Simulation summary

BaLaPt4 intermetallic (F-43m, #216) by MACE-MPA-0 (machine-learned potential) => atomic volume 21.1 Å^3/atom
barium aluminum tantalum oxide (Ba2AlTaO6) (Fm-3m, #225) by MACE-MPA-0+D3(BJ) (machine-learned potential) => atomic volume 12.8 Å^3/atom
BaBi(BF4)F6 (Pnma, #62) by r2SCAN => atomic volume 16.6 Å^3/atom
HfPtSSe3 (P3m1, #156) by r²SCAN+D3(BJ) => atomic volume 22.9 Å^3/atom
KNbO3 (Pm-3m), at 16 GPa by HSE06 => atomic volume 11.8 Å^3/atom [experiment: KNbO3 (P4mm) at ambient pressure: volume 12.98 Å³/atom (diffraction)]
sodium strontium iron nitride (NaSr2Fe2N3) (C2/c, #15), uniaxial strain ε = -3% along [100] by PBEsol => atomic volume 15.4 Å^3/atom
GaGeV8S16 (P-4m2, #115) by r2SCAN => atomic volume 17.8 Å^3/atom
Al6AsP5 (Cm, #8), uniaxial strain ε = +1% along [001] by GFN1-xTB (tight binding) => atomic volume 21.5 Å^3/atom
zirconium tantalum titanium silicide (ZrTaTi2Si4) (Pm, #6) by PET-OMAD-S (machine-learned potential) => atomic volume 15.3 Å^3/atom
ZnAl2GeO6 (R3, #146) by SevenNet-l3i5+D3(BJ) (machine-learned potential) => atomic volume 9.3 Å^3/atom
Ca2LaY intermetallic (P4mm, #99) by r2SCAN => atomic volume 39.4 Å^3/atom
potassium magnesium thallium fluoride (KMgTlF4) (I4mm, #107) by optB88-vdW => atomic volume 16.0 Å^3/atom
Ta5Mn4P4 (I4/m) by r2SCAN => atomic volume 13.6 Å^3/atom
rubidium lithium neptunium chloride (RbLiNpCl6) (P-31c, #163) by r²SCAN+rVV10 => atomic volume 30.9 Å^3/atom
calcium copper oxide (CaCu3O4) (Cmmm, #65) by r²SCAN+U+rVV10 => atomic volume 11.8 Å^3/atom
Pb4Zn2Se3Te3 (C2/m, #12), at 6 GPa by r2SCAN => atomic volume 25.8 Å^3/atom
Pb4Te2SeS (P2/m, #10) by r²SCAN+rVV10 => atomic volume 30.7 Å^3/atom
HfSHBr (R3m) by HSE06+D3 => atomic volume 17.7 Å^3/atom
MnFeCo2Ni intermetallic (Fmm2, #42), (001) biaxial strain, ε = +1.2% by PBEsol => atomic volume 10.8 Å^3/atom
SeO2 (Fdd2, #43) by r2SCAN => atomic volume 14.0 Å^3/atom [experiment: SeO2 (P42/mbc): volume 14.58 Å³/atom (139 K, diffraction)]
indium aluminum phosphide (In3AlP2) (Ibam, #72) by r²SCAN+SOC => atomic volume 23.8 Å^3/atom
MgCdSSe (P3m1, #156), at 2 GPa by LDA => atomic volume 23.7 Å^3/atom
SiGe3O8 (P-4, #81), (001) biaxial strain, ε = -1.2% by r2SCAN => atomic volume 15.4 Å^3/atom
lanthanum scandium oxide (La3Sc5O12) (Pm, #6) by HSE06 => atomic volume 12.8 Å^3/atom